DFT results

siderite (iron(II) carbonate) by DFT-PBEsol -> G<sub>iso</sub> 48.8 GPa, E (polycrystalline average) 129 GPa, ν<sub>iso</sub> 0.324, single-crystal elastic constant C11 239 GPa, single-crystal elastic constant C12 109 GPa, single-crystal elastic constant C13 82.1 GPa [measured: shear modulus = 51 GPa (siderite, isotropic polycrystalline average), Poisson's ratio = 0.32 (siderite, isotropic polycrystalline average), C11 = 229 GPa (by Brillouin spectroscopy), C12 = 112 GPa (by Brillouin spectroscopy), C13 = 75 GPa (by Brillouin spectroscopy); FeCO3 (siderite, R-3c): Young's modulus = 125 GPa (film, 298 K, average, polycrystalline corrosion scale grown on carbon steel, Vickers micro-indentation)]
Cs2CuCl4 (Pnma) by PBE+D3 -> G<sub>iso</sub> 3.75 GPa, E (polycrystalline average) 10.3 GPa, ν<sub>iso</sub> 0.372, single-crystal elastic constant C11 22.0 GPa, single-crystal elastic constant C12 6.4 GPa, single-crystal elastic constant C13 11.1 GPa